| crystal | space group | system | method | result | expt. |
|---|---|---|---|---|---|
| InP | - | - | HSE06 hybrid DFT | ΔEf -0.34 eV per atom | formation enthalpy = -0.39 eV/atom (298 K, thermochemical tables) |
| X1-La2SiO5 | - | O self-interstitial | r2SCAN with HSE06 band edges | no-phonon line energy for hole trapping by the defect in charge state -1 3.16 eV; reorganization energy for hole capture by the q = -1 defect 2.43 eV; mean phonon energy Eph for capture of a hole by the -1 charge state 34 meV; lower-bound Huang-Rhys factor for capture of a hole by the defect with charge -1 71.9; classical nonradiative hole-trapping barrier (defect charge -1 before capture) 0.06 eV | - |
| trigonal Cs3NaMo2S8 | P-3m1, trigonal | - | r2SCAN+rVV10 | EFG Vzz (Na) -0.28 ×10²¹ V/m²; Na quadrupolar asymmetry parameter ηQ 0.00; abs(CQ) for Na 0.698 MHz; highest pure quadrupole resonance frequency of sodium 0.349 MHz; EFG Vzz (Mo) -2.12 ×10²¹ V/m²; Mo quadrupolar asymmetry parameter ηQ 0.00 | - |
| (10-12)-oriented trigonal In2Se3 surface | P-3m1, trigonal | Se termination above In | r2SCAN+rVV10 | average surface stress (fxx + fyy)/2 (positive in tension) 0.3 N/m | - |